Values from experiment

composition & method & conventional cell volume [Å³] \\
\hline
C10H28Cl4P4Si (P-1, 47 atoms per cell, 100 K, diffraction) & experiment & 519.9 \\
K2ReH9 (P-62m, 36 atoms per cell, diffraction) & experiment & 442.8 \\
Cu2GeSe3 (Imm2, Z = 2, polycrystal, 295 K, powder X-ray diffraction) & experiment & 257.3 \\
CsCl (rock-salt, Fm-3m, 8 atoms per cell, high-temperature phase, above 445 C) & experiment & 357.9 \\
Ba14LiN6Na14 (Fm-3m, Z = 4, 293 K) & experiment & 5636 \\
CuS (covellite, P63/mmc, 12 atoms per cell) & experiment & 200.5 \\
K3Co(NO2)6 (K3Co(NO2)6 type, Fm-3, 88 atoms per cell) & experiment & 1125 \\
RbFeF4 (Pbcm, 24 atoms per cell, diffraction) & experiment & 367.3 \\